Calculated properties

Compound  Symmetry  System  Method  Remark  Calculated E_gap [eV]  experiment
Np4O11Sc4  Pm  -  r2SCAN  -  0.8  -
GaO8V3  Cm  -2.4% [010] uniaxial strain  PBEsol  -  0.0  -
Li4BaAs2  R-3m  -  TPSSh  -  1.1  -
AgF7In2  R-3m  -  HSE06  -  2.7  -
NZr  P-62m  ε_biax = +1.2% in the (0001) plane  PBEsol  -  0.0  unstrained NZr (Fm-3m): band gap = 0 eV (a metal, no gap)
CuNa2O6Pd2  C2/m  -  r²SCAN+U  -  1.4  -
Cd2Hg2S3Te  Pmmm  -  TM  -  0.0  -
ordered Sn0.125Si0.875  Amm2  -  PBEsol  doubtful: the gap is so narrow that the bands may be crossed or inverted  0.1  -
N4RuW3  P3m1  -  PBEsol  -  0.0  -
AlLiSe2  Pna2_1  -  an optimally tuned hybrid with spin-orbit coupling  -  5.1  band gap = 3.6 eV (powder, optical band gap)
F6RaRb  P3  -  PBEsol  -  0.0  -
Mo3N2  Immm  -  HSE06  -  0.0  -